Calculated properties

DFT (r2SCAN) predicts that Cu₃Au₈ in C2/m has a hull distance of 21 meV/atom, a cohesive energy of 3.57 eV per atom, a DOS at the Fermi level of 0.28 per eV per atom, a bare electronic specific heat coefficient γ of 7.3 mJ/(mol K²), a ρ of 16.63 g/cm^3 and a ΔHf (incl. SOC) of -0.026 eV per atom.
r2SCAN+rVV10 gives SrTi₈S₁₆ in P3̄m1 a hull distance of 0.0 meV/atom, a cohesive energy of 5.25 eV per atom, a DOS at the Fermi level of 0.43 per eV per atom, a bare electronic specific heat coefficient γ of 25.2 mJ/(mol K²) and a ρ of 3.12 g/cm^3.
PET-OMAD-S (machine-learned potential) gives chalcopyrite CuGaS₂ an average linear thermal expansion coefficient at 300 K of 7.685 ppm/°C, an overall Grueneisen parameter (T = 300 K) of 0.939, a constant-pressure heat capacity at 300 K of 90.40 J/(mol K) and a 298.15 K entropy of 119.84 J/(mol K). Measurements on it find a linear thermal expansion coefficient of 8.83 10⁻⁶/K (295 K, quoted from Yamamoto et al. 1979) and a heat capacity of 89.2 J/(mol K) (single crystal).
DFT (r2SCAN) gives Cu2Au5Ga in I4/mmm a hull distance of 49 meV/atom, a cohesive energy of 3.51 eV per atom, a DOS at the Fermi level of 0.29 per eV per atom, a bare electronic specific heat coefficient γ of 5.44 mJ/(mol K²), a ρ of 15.43 g/cm^3 and a ΔHf (incl. SOC) of -0.051 eV per atom.